trigonal K2GeF6 | HSE06+D3 | theoretical band gap: 8.84 eV
GeSi3 [P3m1] | PBEsol (remark: doubtful: the gap is so narrow that the bands may be inverted) | conduction-band effective mass: 0.27 m_0
LiGa2Al [P4/mmm] | PBEsol | mass per unit volume: 4.60 g cm⁻³ | density of states at the Fermi energy: 0.31 per eV per atom
NaAl2NbO6 [P4mm] | LDA (remark: doubtful: it relaxed to a cell whose proportions differ from the given one's by over 8%) | heat of formation: -2.61 eV atom⁻¹
γ-ZrH [P4_2/mmc] | r2SCAN | resistivity–mean free path product in the basal plane: 20.74 10⁻¹⁶ Ω m² | product of resistivity and electron mean free path along the c direction: 8.749 10⁻¹⁶ Ω m²
Ti4O5 [I4/m], compare: mixture | LDA | volume V calculated within the local density approximation (LDA): 9.54 Å³ per atom | energy of formation ΔEf (DFT-LDA): -3.143 eV atom⁻¹
Mn2CoGa [R-3m] | r2SCAN | largest atomic magnetic moment: 3.49 μB | spontaneous magnetization: 0.00 T | abs((N_↑ − N_↓)/(N_↑ + N_↓)) at EF: 0.0 % | lowest energy among non-FM spin configurations, referenced to FM: -100 meV per magnetic atom [observed: Mn2CoGa (F-43m): net moment = 0.512 μB/atom (at 2 K, by magnetometry, on a single crystal)]
TiVB4 [P6/mmm] | PET-OMAD, quasi-harmonic to first order (on a structure that the potential relaxed and DFT didn't) | orientationally averaged coefficient of linear thermal expansion α at 300 K from a machine-learned interatomic potential: 7.0 ×10⁻⁶ K⁻¹ | linear thermal expansivity α averaged over 300–1000 K with a machine-learned force field: 9.5 ×10⁻⁶ K⁻¹ | Grüneisen parameter γ at 300 K (MLIP): 1.57 | linear thermal expansion coefficient along the a axis at 300 K from a machine-learning potential: 5.6 ×10⁻⁶ K⁻¹ | αb (300 K, MLIP): 5.6 ×10⁻⁶ K⁻¹ | axial thermal expansivity (1/c)(dc/dT) at 300 K from an ML potential: 9.6 ×10⁻⁶ K⁻¹
H3SCl [R3m] | r²SCAN+D4 | heat of formation: -0.36 eV atom⁻¹
Ca3GaN3 [Imm2] | r²SCAN, of the electrons alone, at long wavelengths | refractive index: 2.369 | n_max − n_min: 0.208
ScIrSb [Pnma] | r2SCAN | mass per unit volume: 10.25 g cm⁻³ | energy above the convex hull of competing phases: 87 meV/atom | E_coh: 5.45 eV atom⁻¹ | density of states at the Fermi energy: 0.42 per eV per atom
CdInBr3 [Pm-3m] | r2SCAN | heat of formation: -0.86 eV atom⁻¹
CsCuCl3 [P-1] | r²SCAN+rVV10 (remark: the magnetic order is undecided) | lowest energy among non-FM spin configurations, referenced to FM: 0.0 meV per magnetic atom
Li2PbF6 [P-31m] | the RPA on formation and cohesion (on PBE's orbitals) | RPA formation energy: -2.49 eV atom⁻¹ | RPA cohesive energy: 3.56 eV atom⁻¹
ordered In0.5Al0.5P0.5As0.5 [Pmm2] | PBEsol | bulk modulus B0: 70 GPa
Na2LiPS4 [I-42m] | r²SCAN+rVV10 | lowest optical phonon frequency ω_opt(Γ): 77 cm^-1 | maximum zone-center phonon frequency with LO-TO splitting: 567 cm^-1 | average polar-mode frequency ⟨ω⟩: 101 cm^-1